We ran r²SCAN on Er2Be2GeO7 (P-421m) and found that its rms thermal displacement of O atoms parallel to c at 298 K is 0.069 Å and its root mean square atomic displacement (O, ⊥ c, 298 K) is 0.077 Å.
When MgHfZr2N4 (I4/mmm) is calculated with r²SCAN, the G-modulus is 178 GPa and the E is 429 GPa.
When Sr4GeTe5 (I4/mmm) is calculated with optB86b-vdW (remark: doubtful: it includes the strain energy of another functional's geometry), the E_f is -1.41 eV atom⁻¹.
When NbVSe4 (P2/m) is calculated with r2SCAN+rVV10 (remark: metallic, and in good metals electrons carry most of the heat), the Pugh's ductility index (B/G) is 1.77, the longitudinal acoustic velocity is 3.34 km/s, the shear wave velocity is 1.89 km/s, the average sound velocity is 2.11 km/s, the T_Debye is 224 K and the amorphous limit of the lattice thermal conductivity is 0.50 W/m·K.
When RaAlH5 (Pna21) is calculated with r²SCAN, the energy above the convex hull is 0.0 meV/atom, the energy of cohesion is 2.80 eV atom⁻¹, the density is 4.88 g/cc and the formation energy with SOC is -0.412 eV atom⁻¹.
When ZrGe2O6 (C2/c) is calculated with r²SCAN, the specific heat at constant volume at 298 K is 0.486 J/(g K).
When SrAuZn (Imma) is calculated with HISS+SOC, the calculated bandgap energy is 0.00 eV.
When the (010) surface of SrRhBi (P21/m) (9.0 Å film) is calculated with HSE06 (remark: doubtful: it includes the strain energy of another functional's geometry), the surface energy is 0.89 J/m2.
When Tl2MgVF6 (Fm-3m) is calculated with r2SCAN+U shifted to the HSE06 gap, the n(0) is 1.79, the high-frequency dielectric constant is 3.20, the RI at 589 nm is 1.82, the Abbe number (ν_d) is 33, the direct absorption onset at α = 1 μm⁻¹ is 4.11 eV and the calculated absorption threshold measured from the band-gap energy is 1.34 eV.
We ran r2SCAN+rVV10 on Sr2Ag2USe5 (C2/m) and found that its average volume per atom is 26.2 Å³/atom.
Measurements on KInS2 (C2/c) find a volume of 27.91 Å³/atom (diffraction). We ran HSEsol on KInS2 (C2/c) and found that its average volume per atom is 27.6 Å³/atom.
We ran r2SCAN + SOC on holes in 4H-SiC (P63mc) and found that its Seebeck coefficient at 600 K and a carrier concentration of 1e+18 cm⁻³ is 696 μV/K and its Seebeck coefficient at 600 K and a carrier concentration of 1e+19 cm⁻³ is 498 μV/K.
When Sc6Rh2O (P21/c) is calculated with r²SCAN, the principal EFG component V_zz at the Rh site is 14.8 ×10²¹ V/m², the Rh-site field-gradient asymmetry parameter is 0.06, the principal EFG component V_zz at the O site is -1.07 ×10²¹ V/m², the O-site field-gradient asymmetry parameter is 0.37, the size of the O NMR quadrupolar coupling C_Q is 0.660 MHz and the max. NQR freq. (O) is 0.193 MHz.
When Na2Ca2NpO6 (C2/m) is calculated with r²SCAN, the net magnetic moment μ is 0.09 Bohr magnetons per atom.
When CaMnTi8(PO4)12 (R-3) is calculated with r2SCAN+U, the depth of the other spin channel's band edge below the valence band maximum is 0.12 eV and the E_CBM(opposite spin) − E_CBM is 0.02 eV.
When Ba2Bi2O2Te3 (C2/m) is calculated with r²SCAN, the unit cell dimension a is 14.71 Å, the b-axis lattice constant is 4.404 Å, the length of lattice vector c is 10.09 Å, the density is 6.634 g/cc, the mean NN distance is 2.569 Å and the ∠(a, c) of the conventional cell is 122.0 °.